r2SCAN meta-GGA run on VMnGe2 [P2_1, No. 4] finished: average volume per atom = 14.4 Å³/atom
PET-MAD-S 1.6 (machine-learned potential) run on cubic barium dichloride, 4 GPa finished: average volume per atom = 29.8 Å³/atom; vs measured: BaCl2 (Fm-3m) at ambient pressure: volume 32.95 Å³/atom (diffraction)
r2SCAN meta-GGA run on cubic barium zirconium oxide [Pm-3m, No. 221] finished: average volume per atom = 14.9 Å³/atom; vs measured: volume 14.73 Å³/atom (diffraction)
r2SCAN meta-GGA run on K5Sc3Mo2S10 [C2/m, No. 12] finished: average volume per atom = 22.3 Å³/atom
r2SCAN meta-GGA run on Y2CoAl4Si2 [I4/mmm, No. 139] finished: average volume per atom = 17.9 Å³/atom
r2SCAN+rVV10 run on La2BiI2 [R-3m, No. 166] finished: average volume per atom = 40.0 Å³/atom
PET-OMat-S (machine-learned potential) run on Si2N2O [Cmc21], at 1.5 GPa finished: average volume per atom = 12.0 Å³/atom; vs measured: Si2N2O (Cmc21) at ambient pressure: volume 11.70 Å³/atom (diffraction)
r2SCAN+rVV10 run on alpha-elemental tantalum finished: average volume per atom = 17.9 Å³/atom; vs measured: volume 18.06 Å³/atom (diffraction)
PET-OMAD-S (machine-learned potential) run on yttrium hexaboride [Pm-3m, No. 221], 2.5 GPa finished: average volume per atom = 9.5 Å³/atom
SevenNet-0 (machine-learned potential) run on Co2PtTiAl4 [Amm2] (remark: doubtful: it relaxed to a cell whose proportions differ from the given one's by over 8%) finished: average volume per atom = 13.6 Å³/atom
PET-OMAD-S (machine-learned potential) run on antifluorite sodium monosulfide [Fm-3m, No. 225], biaxial ε_∥ = +2%, (001) plane finished: average volume per atom = 23.6 Å³/atom; vs measured: unstrained Na2S (Fm-3m): volume 23.39 Å³/atom (diffraction)
r2SCAN+rVV10 run on Zn2AlPS2 [P3m1, No. 156] finished: average volume per atom = 19.7 Å³/atom